DFT-r2SCAN gives Zn3PtIr2Y3 in #189 a ħω_p (intraband, unscreened) of 3.65 eV, an unscreened plasma energy (minimum over polarisation directions) of 3.29 eV, a lowest-energy plasmon of 14.02 eV, a −Re(ε)/Im(ε) at a wavelength of 633 nm of 0.40, a solar absorptance of an opaque sample of 38 % and a visible light transmittance of a 10 nm film of 26 %.
DFT-r2SCAN predicts that Ga4Rh2Y3 in #12 has an elastic tensor component C44 of 48.6 GPa, an elastic tensor component C55 of 42.2 GPa, an elastic tensor component C66 of 47.8 GPa, an elastic tensor component C15 of -19.5 GPa, an elastic tensor component C25 of -8.0 GPa and an elastic tensor component C35 of -16.2 GPa.
r²SCAN+U predicts that MgNb2V2O8 in C2 has a largest spin magnetic moment in an atom-centered sphere of 2.12 Bohr magnetons.
DFT-r2SCAN gives an α-Be17Ti2(0001) slab a surface energy γ of 2.53 J/m2.
DFT-r2SCAN predicts that Al3Mg in #194 has a volume of 17.3 Å³ per atom.
r²SCAN+rVV10 predicts that C6H15SSb in #159 has a volume of 9.7 Å³ per atom. Measurements on C6H15SSb (P31c) find a volume of 10.18 Å³/atom (150 K, diffraction).
r²SCAN + SOC gives Sb2Se2BrCl in #156 a spin-orbit-induced spin splitting in the valence band of 82 meV, a conduction band spin-splitting energy of 39 meV and a spin-splitting coefficient α for conduction electrons of 0.79 eV Å.
r²SCAN with HSE06 band edges gives N on O's site in Sr2TiO3F2 in P4/nmm (site 4f at 0.75 0.25 0.29, in the growth that favours it most) (remark: further charges may be stable) a formation energy (EF = Eg/2) of 1.74 eV.
DFT-r2SCAN predicts that Zn4MgCa2Ba in #166 has a DOS(EF) of 0.82 per eV per atom.
DFT-r2SCAN gives Al7As3Sb4 in #160 an electron band mass of 0.18 mₑ.
DFT-r2SCAN gives CaPd4B in Pnma a Ca 3d projected DOS at the Fermi level (states/eV per Ca atom) of 0.17, a Pd 4d projected DOS at the Fermi level (states/eV per Pd atom) of 0.17 and a B 2p projected DOS at the Fermi level (states/eV per B atom) of 0.28.
r²SCAN+U gives Ga4Cr2O9 in P-3c1 (at 600 K) a lattice thermal conductivity (κl) along [100] of 6.2 W m⁻¹ K⁻¹, a b-direction phonon thermal conductivity kph of 6.2 W m⁻¹ K⁻¹ and a κL along c of 6.8 W m⁻¹ K⁻¹.